When a P atom occupying a S lattice site in wurtzite CdS (growth conditions most conducive to defect formation) is calculated with r2SCAN+rVV10 with HSE06 band edges (remark: further charges may be stable), the midgap formation energy is 1.16 eV.

We ran r2SCAN+D3(BJ) on 4Hb-TaSe2 in P63/mmc (-2.4% biaxial strain in the (10-10) plane) and found that its volume per atom is 21.0 Å3/atom. Experimentally, unstrained TaSe2 (P63/mmc) has a volume of 21.75 Å³/atom (diffraction).

We ran optPBE-vdW on Nb2CuSn in P4/mmm, no. 123 and found that its lowest Γ-point phonon frequency excluding acoustic modes (imaginary reported as negative) is 117.7 1/cm.

We ran r2SCAN+U on BaSrNbWO6 in F-43m, no. 216 and found that its magnitude of the Sr quadrupole coupling constant is 0.151 MHz, its highest Sr NQR frequency is 0.025 MHz, its EFG Vzz (Nb) is -0.34 ×10²¹ V/m², its ηQ(Nb) is 0.00, its magnitude of the Nb quadrupole coupling constant is 2.62 MHz and its highest Nb NQR frequency is 0.437 MHz.

When Ag2HgIrF8 in P2/m, no. 10 is calculated with DFT-r2SCAN, the F 2p orbital occupancy per atom is 5.6 and the barycentre of the filled part of the F 2p band referenced to the valence band edge Ev is -4.91 eV.

When BaPtNpO6 in P312 is calculated with r2SCAN shifted to the HSE06 gap, the long-wavelength index of refraction is 2.18, the electronic part of the relative permittivity (εel) is 4.74, the index of refraction n for 589 nm light is 2.28, the long-wavelength refractive-index anisotropy is 0.209, the birefringence at 589 nm is 0.260 and the Abbe number (νd) is 14.

We ran DFT-r2SCAN on BaLaMg17 in R3m, no. 160 and found that its incompressibility is 36 GPa.

When LaRh2ZnIn2 in Cccm is calculated with DFT-PBEsol, the θD from the mean sound velocity is 241.8 K.

We ran DFT-r2SCAN on La2Pd4Ga5 in Fmmm, no. 69 and found that its real part of the dielectric function at 633 nm is -2.8 and its imaginary part of the relative permittivity at 633 nm is 17.

When La3Al4Ge4 in C2/m, no. 12 is calculated with DFT-r2SCAN, the bulk resistivity times mean free path along the axis where the product is largest is 44.6 ×10⁻¹⁶ Ω m².

We ran PBEsol+DMFT on Sr3Nb2TiO9 in P-3m1, no. 164 and found that its largest long-lived d-shell local moment in the paramagnetic state is 0.193 Bohr magnetons, its largest instantaneous d-shell moment m_inst is 1.470 Bohr magnetons and its quasiparticle mass renormalization is 1.222.

We ran DFT-r2SCAN on Al at infinite dilution in MnCu7 in Fm-3m, no. 225 (remark: it replaces Mn; with a chemical potential of -0.18 eV for the replaced atom) and found that its solution energy relative to the elemental solute is -1.02 eV.

When Pb4SnS3Se2 in I4/mmm, no. 139 is calculated with DFT-r2SCAN, the cell parameter a is 4.269 Å, the unit cell dimension c is 30.13 Å, the density is 7.268 g cm⁻³, the average nearest-neighbour interatomic distance is 2.961 Å, the shortest Pb–neighbor distance in the first coordination shell is 2.934 Å and the longest Pb bond length in the first coordination shell is 3.115 Å.

When Al at infinite dilution in Zr2InN MAX phase is calculated with DFT-r2SCAN (remark: it replaces In; with a chemical potential of -0.57 eV for the replaced atom), the solution energy relative to the elemental solute is -0.41 eV.

When Co3PtN in Pm-3m, no. 221 is calculated with DFT-r2SCAN, the mean Bader atomic volume of cobalt is 9.2 Å³, the mean Bader atomic volume of platinum is 18.7 Å³ and the mean Bader atomic volume of nitrogen is 8.0 Å³.

When SrPd4Ga2Al in R-3m, no. 166 is calculated with DFT-r2SCAN, the imaginary dielectric function ε2 (interband only) at 3 eV is 5.3 and the imaginary dielectric function ε2 (interband only) at 5 eV is 5.0.